Calculated properties

- triclinic Cu2ZnSnTeSe3(-111) [#1]: r2SCAN+rVV10 (remark: may be polar) γ_surf 0.55 J m⁻²
- tetragonal Co-Ni compound Co5Ni [#123]: r²SCAN lowest ω_opt(Γ) (< 0 if imaginary) 118.5 cm-1
- monoclinic Ba-Pd-In compound Ba2PdIn2 [#12]: r²SCAN average net Bader charge per Ba atom 1.15 e, average net Bader charge per Pd atom -1.10 e, average net Bader charge per In atom -0.60 e
- orthorhombic Sr-Zn-Sn compound Sr2Zn5Sn [#63]: r²SCAN reflectance dip wavelength 450 nm, dip reflectance 51 %
- monoclinic AuPa(PO4)2 [#12]: r²SCAN hole effective mass along b 11 mₑ, effective mass of holes at an angle of 19° to [101] 50 mₑ
- monoclinic Y-Ru-Al compound Y2Ru2Al [#15]: r²SCAN 450 nm reflectance 55 %, 550 nm reflectance 54 %, 633 nm reflectance 55 %, 650 nm reflectance 56 %
- rhombohedral cesium yttrium iodide Cs3Y2I9 [#167]: PBEsol, at the ground state's structure Ce(III) 5d level depth below E_C (est.) 0.81 eV
- orthorhombic dirubidium tetrathiomolybdate (Rb2MoS4) [#62]: r2SCAN+rVV10 Rb 4p PDOS per atom integrated over occupied states 6.0, centre of gravity of the occupied Rb 4p states with respect to the top of the valence band -9.87 eV, Mo 4d PDOS per atom integrated over occupied states 4.9, S 3p PDOS per atom integrated over occupied states 4.6, centre of gravity of the occupied S 3p states with respect to the top of the valence band -1.74 eV
- triclinic strontium cobalt molybdenum oxide Sr2CoMoO6 [#2]: r2SCAN+U unsigned quadrupole coupling constant (QCC) of Co 104 MHz, maximum cobalt nuclear quadrupole resonance (NQR) frequency 22.1 MHz, electric field gradient (EFG) V_zz at molybdenum nuclei 0.90 ×10²¹ V/m², asymmetry parameter η of the Mo EFG tensor 0.19, unsigned quadrupole coupling constant (QCC) of Mo 0.480 MHz, maximum molybdenum nuclear quadrupole resonance (NQR) frequency 0.143 MHz
- TaNbO2N2 [C2/m]: r²SCAN frequency of the highest polar LO mode 1025 cm-1
- tetragonal barium bismuth oxide Ba8Bi4O17 [#107]: HSE06 calculated band gap 1.68 eV
- monoclinic rubidium lead fluoride Rb3PbF7 [#8]: HSE06 calculated band gap 4.95 eV
- tetragonal indium tin antimonide InSn2Sb [#122]: r2SCAN+rVV10 L* (CIELAB colour) 73, a* coordinate in CIELAB color space 0.00, yellowness (b*) 0.00, chroma C* 0.00
- orthorhombic lanthanum copper oxide La2Cu2O5 [#55], (001) in-plane biaxial strain of +1.2%: r²SCAN mean atomic volume 12.6 A^3/atom [experiment: unstrained La2Cu2O5 (Pbam): volume 12.44 Å³/atom (10 K, diffraction)]
- monoclinic bismuth vanadium oxide BiV5O10 [#12]: r2SCAN+U hole effective mass m_h* at 6° from the (100) normal 3.4 mₑ, hole effective mass at 6 degrees from the crystallographic c direction 8.1 mₑ, hole effective mass along b 12 mₑ
- hexagonal lanthanum trichloride [#176]: r2SCAN+rVV10 shifted to the HSE06 gap refractive index for 589 nm light polarised normal to the c axis 1.90, index of refraction for c-polarized light (589 nm) 1.94 [experiment: refractive index 1.9 (at 335 nm, at emission peak wavelength)]